Q: What does r²SCAN give for Ru2Ti3 (I4/mmm)?
A: The cell volume per atom is 14.8 A^3/atom.

Task: estimate the HSE result for orthorhombic LaSbO4 (Cmc2_1).
Answer: cell volume per atom 13.6 A^3/atom

Q: What does r²SCAN give for hexagonal Th-Ni-Cu compound ThNiCu (P6_3/mmc)?
A: The cell volume per atom is 18.6 A^3/atom.

Q: What does GGA-PBEsol give for hexagonal CdS (at 2 GPa)?
A: The cell volume per atom is 24.1 A^3/atom.
As measured, CdS (P63mc) at ambient pressure has a volume of 25.12 Å³/atom (diffraction).

Task: estimate the r2SCAN+rVV10 result for cubic Rb2GeBr6 (Fm-3m).
Answer: cell volume per atom 31.1 A^3/atom

Task: estimate the r²SCAN result for orthorhombic La2Pd3Ge5 (lanthanum palladium germanide) (Ibam).
Answer: cell volume per atom 19.6 A^3/atom

Q: What does r²SCAN give for tetragonal Ca-Cu-Sn compound CaCu4Sn2 (I4/mcm)?
A: The cell volume per atom is 17.8 A^3/atom.

Q: What does GFN1-xTB (tight binding) give for SiGe (R-3m)?
A: The cell volume per atom is 23.0 A^3/atom.

Task: estimate the r²SCAN result for orthorhombic Li2MnBr4 (lithium manganese bromide) (Cmmm).
Answer: cell volume per atom 23.8 A^3/atom

Task: estimate the r²SCAN result for tetragonal Ti-Ta-Ru compound TiTa2Ru3 (P4/mmm).
Answer: cell volume per atom 15.3 A^3/atom

Q: What does GGA-PBE give for D019 Co3Pt (P63/mmc)?
A: The cell volume per atom is 12.2 A^3/atom.

Q: What does PET-OMAD-S (machine-learned potential) give for NiRu2Ga3 (P-3m1)?
A: The cell volume per atom is 12.9 A^3/atom.

Task: estimate the r²SCAN result for rhombohedral TlBiS2 (thallium bismuth sulfide) (R-3m).
Answer: cell volume per atom 27.3 A^3/atom
Measurements on it find a volume of 26.59 Å³/atom (295 K, diffraction).

Task: estimate the GGA-PBEsol result for cubic Mg2Si (magnesium silicide) (Fm-3m) (-3% uniaxial strain along [001]).
Answer: cell volume per atom 20.6 A^3/atom
Experiment gives unstrained Mg2Si (Fm-3m) a volume of 21.22 Å³/atom (diffraction).

Q: What does PET-OMat-S (machine-learned potential) give for zinc blende CdSe (F-43m) (at 3 GPa)?
A: The cell volume per atom is 28.2 A^3/atom.
Experimentally, CdSe (P63mc) at ambient pressure has a volume of 28.05 Å³/atom (diffraction).

Task: estimate the r²SCAN result for hexagonal LiNa6Se3F (P6_3mc).
Answer: cell volume per atom 21.7 A^3/atom

Q: What does r²SCAN give for hexagonal ScAl4B (scandium aluminum boride) (P6/mmm)?
A: The cell volume per atom is 15.6 A^3/atom.

Q: What does r²SCAN give for cubic Os-Ta-Ga compound Os2TaGa (Fm-3m)?
A: The cell volume per atom is 14.9 A^3/atom.

Task: estimate the HSE result for rhombohedral MgSrGe2O6 (R3).
Answer: cell volume per atom 11.0 A^3/atom

Q: What does GGA-PBE give for hexagonal ordered Pt2Ge0.5Si0.5 (P-6m2)?
A: The cell volume per atom is 15.6 A^3/atom.

Task: estimate the PET-MAD-S 1.6 (machine-learned potential) result for monoclinic GaAgSeTe (Cm) (-0.8% uniaxial strain along [001]).
Answer: cell volume per atom 23.2 A^3/atom

Task: estimate the GGA-PBEsol result for tetragonal KCdSb (potassium cadmium antimonide) (P4/nmm).
Answer: cell volume per atom 31.1 A^3/atom

Q: What does GGA-PBEsol give for rhombohedral ZrTiSi (zirconium titanium silicide) (R3m)?
A: The cell volume per atom is 19.0 A^3/atom.

Q: What does HSEsol give for trigonal AgSbSe2 (P-3m1)?
A: The cell volume per atom is 23.3 A^3/atom.

Task: estimate the GGA-PBEsol result for orthorhombic Rh2ZnH2 (rhodium zinc hydride) (Imm2).
Answer: cell volume per atom 9.0 A^3/atom

Task: estimate the r²SCAN result for orthorhombic YAlB4 (yttrium aluminum boride) (Pbam).
Answer: cell volume per atom 10.2 A^3/atom

Task: estimate the r2SCAN+rVV10 result for tetragonal TbBa2O3I (P4/nmm).
Answer: cell volume per atom 22.8 A^3/atom

Task: estimate the r2SCAN+rVV10 result for W3Se4Br2Cl2 (Cm).
Answer: cell volume per atom 22.9 A^3/atom

Q: What does GGA-PBEsol give for trigonal CaCd2P2 (calcium cadmium phosphide) (P-3m1)?
A: The cell volume per atom is 21.7 A^3/atom.
Experimentally, it has a volume of 22.28 Å³/atom (diffraction).

Task: estimate the r²SCAN result for cubic Ir-Al compound IrAl3 (Pm-3n).
Answer: cell volume per atom 14.4 A^3/atom

Q: What does r2SCAN+U+rVV10 give for monoclinic CsTlCr2Cl6 (cesium thallium chromium chloride) (Cc)?
A: The cell volume per atom is 25.7 A^3/atom.

Q: What does r²SCAN give for orthorhombic CsDy2Cu3S5 (cesium dysprosium copper sulfide) (Cmcm)?
A: The cell volume per atom is 21.1 A^3/atom.
Experimentally, it has a volume of 21.55 Å³/atom (diffraction).